Calculated properties

Within r2SCAN+U, double perovskite MnNiO6Y2 is found to have a Curie temperature of 117 K, a TMF of 170 K, a paramagnetic Curie temperature θp of 161 K, a magnon bandwidth of 76 meV, a stiffness constant D in the magnon dispersion E = Dq² of 71 meV Å² and an exchange stiffness of 1.3 pJ/m. Measurements on it find a Curie temperature of 81 K (from the magnetisation's slope with temperature, on a polycrystal) and a Curie-Weiss temperature of 84 K (by magnetic susceptibility, on a polycrystal).
Within r²SCAN, AgPdPt2 (#166) is found to have a Curie temperature of 241 K, a TMF of 356 K, a paramagnetic Curie temperature θp of 356 K and a magnon bandwidth of 444 meV.